Simulation summary

ωB97X run on Rb5CuSbAs in #160 finished: theoretical band gap = 4.92 eV
HSE06 run on UPd2P2 in #164 finished: theoretical band gap = 0.00 eV
r2SCAN run on K2Cr2HAsO10 in #154 finished: nearest neighbours (H–O) = 1.20 Å, nearest neighbours (Cr–O) = 1.60 Å, nearest neighbours (As–O) = 1.67 Å, nearest neighbours (K–O) = 2.71 Å
r2SCAN run on TiSnO4 in I41md finished: rms displacement along one axis at 0 K (Ti) = 0.044 Å, rms displacement along one axis at 0 K (Sn) = 0.030 Å, rms displacement along one axis at 0 K (O) = 0.054 Å
r2SCAN run on beta-Si3N4 in #176, O interstitial complexed with N-site O (O_i–O_N) (remark: the host may rearrange around O_i(-2)) finished: binding energy (positive if they attract) (O_N(+1) + O_i(-2) → O_N–O_i(-1)) = 3.31 eV
r2SCAN run on CuNiS2 in Pmn21 finished: theoretical band gap = 0.00 eV
PBEsol run on rock-salt CaO in Fm-3m, +1.6% uniaxial strain along [110] finished: volume = 13.7 Å³ per atom [expt.: unstrained CaO (Fm-3m): volume = 13.92 Å³/atom (300 K, diffraction)]
r2SCAN run on W2Co3Ag3 in #38, at 7.5 GPa (remark: doubtful) finished: longest distance from Co to its first shell of neighbours = 2.886 Å